At the r2SCAN+rVV10 level, rhombohedral LuNb₆Cl₁₈ (lutetium niobium chloride) (R3̄, No. 148) shows an entropy of lattice vibrations at 50 K of 72 J/(mol K), an entropy of lattice vibrations at 100 K of 235 J/(mol K), an entropy of lattice vibrations at 200 K of 538 J/(mol K), an entropy of lattice vibrations at 298 K of 755 J/(mol K), an entropy of lattice vibrations at 600 K of 1168 J/(mol K) and an entropy of lattice vibrations at 1000 K of 1482 J/(mol K).
At the r2SCAN meta-GGA level, LiMgAsO4 (Pnma) shows an entropy of lattice vibrations at 50 K of 4.9 J/(mol K), an entropy of lattice vibrations at 100 K of 23.1 J/(mol K), an entropy of lattice vibrations at 200 K of 72.8 J/(mol K), an entropy of lattice vibrations at 298 K of 117.6 J/(mol K), an entropy of lattice vibrations at 600 K of 218.4 J/(mol K) and an entropy of lattice vibrations at 1000 K of 302.4 J/(mol K).
According to r2SCAN+rVV10, orthorhombic MnThTe₃ (manganese thorium telluride) (Cmcm, No. 63) has an entropy of lattice vibrations at 50 K of 39.0 J/(mol K), an entropy of lattice vibrations at 100 K of 98.5 J/(mol K), an entropy of lattice vibrations at 200 K of 176.0 J/(mol K), an entropy of lattice vibrations at 298 K of 224.0 J/(mol K), an entropy of lattice vibrations at 600 K of 310.0 J/(mol K) and an entropy of lattice vibrations at 1000 K of 373.5 J/(mol K).
According to r2SCAN meta-GGA, KNbO(P2O7) (P21/c) has an entropy of lattice vibrations at 50 K of 26 J/(mol K), an entropy of lattice vibrations at 100 K of 73 J/(mol K), an entropy of lattice vibrations at 200 K of 162 J/(mol K), an entropy of lattice vibrations at 298 K of 234 J/(mol K), an entropy of lattice vibrations at 600 K of 396 J/(mol K) and an entropy of lattice vibrations at 1000 K of 535 J/(mol K).
At the r2SCAN+rVV10 level, perovskite BaZrS3 (Pnma) shows an entropy of lattice vibrations at 50 K of 22.5 J/(mol K), an entropy of lattice vibrations at 100 K of 62.5 J/(mol K), an entropy of lattice vibrations at 200 K of 127.5 J/(mol K), an entropy of lattice vibrations at 298 K of 172.0 J/(mol K), an entropy of lattice vibrations at 600 K of 256.0 J/(mol K) and an entropy of lattice vibrations at 1000 K of 319.0 J/(mol K). As measured, it has a standard entropy of 173.4 J/(mol K) (powder, 298.15 K, low-temperature calorimetry).
At the r2SCAN meta-GGA level, rhombohedral Sr₂BiIn₃O₈ (strontium bismuth indium oxide) (R3m, No. 160) shows an entropy of lattice vibrations at 50 K of 34 J/(mol K), an entropy of lattice vibrations at 100 K of 102 J/(mol K), an entropy of lattice vibrations at 200 K of 237 J/(mol K), an entropy of lattice vibrations at 298 K of 344 J/(mol K), an entropy of lattice vibrations at 600 K of 566 J/(mol K) and an entropy of lattice vibrations at 1000 K of 739 J/(mol K).
According to r2SCAN+rVV10, tetragonal RbCuBr₃ (rubidium copper bromide) (I4/mmm, No. 139) has an entropy of lattice vibrations at 50 K of 54.5 J/(mol K), an entropy of lattice vibrations at 100 K of 118.0 J/(mol K), an entropy of lattice vibrations at 200 K of 195.5 J/(mol K), an entropy of lattice vibrations at 298 K of 244.0 J/(mol K), an entropy of lattice vibrations at 600 K of 330.0 J/(mol K) and an entropy of lattice vibrations at 1000 K of 393.5 J/(mol K).
At the r2SCAN+rVV10 level, monoclinic Ag₂HgSiSe₃S (Cm, No. 8) shows an entropy of lattice vibrations at 50 K of 85.6 J/(mol K), an entropy of lattice vibrations at 100 K of 162.4 J/(mol K), an entropy of lattice vibrations at 200 K of 269.6 J/(mol K), an entropy of lattice vibrations at 298 K of 341.6 J/(mol K), an entropy of lattice vibrations at 600 K of 476.0 J/(mol K) and an entropy of lattice vibrations at 1000 K of 576.8 J/(mol K).
According to r2SCAN+rVV10, AsSeI (P21/c) has an entropy of lattice vibrations at 50 K of 26.4 J/(mol K), an entropy of lattice vibrations at 100 K of 59.1 J/(mol K), an entropy of lattice vibrations at 200 K of 103.5 J/(mol K), an entropy of lattice vibrations at 298 K of 131.7 J/(mol K), an entropy of lattice vibrations at 600 K of 183.0 J/(mol K) and an entropy of lattice vibrations at 1000 K of 221.1 J/(mol K).
At the r2SCAN+U level, monoclinic KCoPO₄·H₂O (Pc, No. 7) shows an entropy of lattice vibrations at 50 K of 12 J/(mol K), an entropy of lattice vibrations at 100 K of 47 J/(mol K), an entropy of lattice vibrations at 200 K of 117 J/(mol K), an entropy of lattice vibrations at 298 K of 173 J/(mol K), an entropy of lattice vibrations at 600 K of 300 J/(mol K) and an entropy of lattice vibrations at 1000 K of 409 J/(mol K).
At the r2SCAN meta-GGA level, monoclinic Tb₄N₂Se₃ (C2/m, No. 12) shows an entropy of lattice vibrations at 50 K of 36.0 J/(mol K), an entropy of lattice vibrations at 100 K of 108.0 J/(mol K), an entropy of lattice vibrations at 200 K of 218.7 J/(mol K), an entropy of lattice vibrations at 298 K of 295.2 J/(mol K), an entropy of lattice vibrations at 600 K of 442.8 J/(mol K) and an entropy of lattice vibrations at 1000 K of 555.3 J/(mol K).
At the r2SCAN meta-GGA level, orthorhombic Cd₂(SeO₃)F₂ (Pnma, No. 62) shows an entropy of lattice vibrations at 50 K of 24.8 J/(mol K), an entropy of lattice vibrations at 100 K of 71.2 J/(mol K), an entropy of lattice vibrations at 200 K of 152.8 J/(mol K), an entropy of lattice vibrations at 298 K of 213.6 J/(mol K), an entropy of lattice vibrations at 600 K of 338.4 J/(mol K) and an entropy of lattice vibrations at 1000 K of 436.8 J/(mol K).